Li3Ag9Au4Te8 (space group C2); HSE; calculated band gap 0.74 eV
LuBiO3 (space group Pnma); HSE; calculated band gap 3.17 eV
Rb2GeBr6 (space group P-3m1, trigonal); HSE; calculated band gap 1.75 eV
InS (space group Cmc21, orthorhombic); HSE; calculated band gap 2.48 eV; vs experimental value: InS (Pnnm): band gap 1.9 eV (single crystal, 300 K, optical measurements)
wurtzite ZnO, +2.4% isotropic strain within the (0001) plane; WC; calculated band gap 0.73 eV; vs experimental value: unstrained ZnO (wurtzite, P63mc): band gap 3.38 eV
CrRuCN (space group P63mc, hexagonal); LAK; calculated band gap 0.00 eV
HfZr2O6 (space group P-3m1, trigonal), under 10 GPa; r²SCAN; calculated band gap 4.02 eV
MgGeN2 (space group R3m, rhombohedral), +1.2% isotropic strain within the (0001) plane; HSE06@PBE; calculated band gap 1.30 eV; vs experimental value: MgGeN2 (Pna21): band gap 4.28 eV (film, optical transmittance)
rock-salt CsF (space group Fm-3m, cubic), -3% (001) biaxial strain, out-of-plane dimension fixed; HSE06@PBE; calculated band gap 7.55 eV; vs experimental value: unstrained CsF (Fm-3m): band gap 10.0 eV
K2Ca2CuO8C2 (space group Ccce, orthorhombic); r²SCAN; calculated band gap 0.48 eV
cubic InP (space group F-43m, cubic), under uniaxial strain of -1.5% in the [111] direction, other dimensions fixed; PBE+D3(BJ); calculated band gap 0.66 eV; vs experimental value: unstrained InP (cubic (-43m), F-43m): band gap 1.35 eV
ordered In0.5Al0.5Sb (space group R3m, rhombohedral), using the GaAlSb2 cell parameters; GGA-PBEsol; calculated band gap 0.69 eV
MnMg4O5 (space group I4/m, tetragonal); r²SCAN; calculated band gap 2.64 eV
MoSe2, nanosheet; GLLB-SC; calculated band gap 1.99 eV
3R-GaSe; rev-vdW-DF2; calculated band gap 0.62 eV; vs experimental value: band gap 2.1 eV (Photoluminescence)
Bi3CaK2 (space group P63/mmc, hexagonal), NM calculation; GGA-PBE; calculated band gap 0.00 eV
CaSiN2 (space group Cc, monoclinic); r²SCAN; calculated band gap 4.15 eV; vs experimental value: CaSiN2 (orthorhombic, Pbca): optical gap 4.16 eV (approximate value, diffuse reflection spectrum)
Zn2PtCaGe (space group I4mm, tetragonal); r²SCAN; calculated band gap 0.00 eV
Au (space group Fm-3m), at 4.5 GPa; GGA-PBEsol; calculated band gap 0.00 eV; vs experimental value: Au (Fm-3m) at ambient pressure: band gap 0 eV (a metal, no gap)
Li4LaCaGe4 (space group C2/m, monoclinic); GGA-PBE; calculated band gap 0.00 eV
W2BaCs2O8 (space group R-3m, rhombohedral); r²SCAN; calculated band gap 5.59 eV
Os4EuKP4 (space group P4/mmm, tetragonal); r²SCAN; calculated band gap 0.00 eV
TiPbO3 (space group P4mm, tetragonal), +1% isotropic strain within the (001) plane; GGA-PBEsol; calculated band gap 1.70 eV
CoSbS (space group Pbca); r²SCAN; calculated band gap 0.64 eV; vs experimental value: band gap 0.5 eV (pararammelsbergite type, thermal gap, from data above 600 K, resistivity vs temperature)